DFT results

| formula | symmetry | case | method | atomic volume [Å³/atom] | lab value |
|---|---|---|---|---|---|
| A15 W | - | (001) plane strained biaxially by +1.5% | mBEEF | 16.0 | unstrained W (Pm-3n): volume = 16.42 Å³/atom (diffraction) |
| Er2Mo3Si4 | P21/c | - | r²SCAN | 16.5 | - |
| MgCd2ZnO4 (magnesium cadmium zinc oxide) | Cmmm | - | MACE-MPA-0 (machine-learned potential) | 12.3 | - |
| Na2MgCdF6 | R3 | - | GGA-PBEsol | 13.2 | - |
| orpiment (As2S3) | - | - | GGA-PBEsol | 22.2 | volume = 23.38 Å³/atom (diffraction) |
| CaMg2PtAl3Ge2 | Amm2 | - | r²SCAN | 18.3 | - |
| Pb2MnNpO6 (lead manganese neptunium oxide) | P21/c | - | r2SCAN+U | 14.2 | - |
| Ca3ZnAl3Ge2 | P-62m | - | r²SCAN | 20.8 | - |
| YCuGa2 intermetallic | Cmcm | - | r²SCAN | 18.3 | - |
| K3SmGa3B12S12I | P6322 | - | r²SCAN | 21.1 | volume = 21.05 Å³/atom (293 K, diffraction) |
| NaLiTe (sodium lithium telluride) | P4/nmm | - | PBEsol+D3(BJ) | 22.8 | NaLiTe (Pnma): volume = 25.07 Å³/atom (diffraction) |
| LuInP2O8 | I-4m2 | - | LDA | 11.0 | - |
| Nb3O5F4 | P1 | - | r2SCAN+rVV10 | 15.3 | - |
| L12 Cu3Al | Pm-3m | - | LDA | 11.6 | - |
| PdCoIn4 | P4/mmm | - | HSE06 | 20.6 | - |
| Y2Pd2PBiO2 | P4mm | - | HSE06 | 18.6 | - |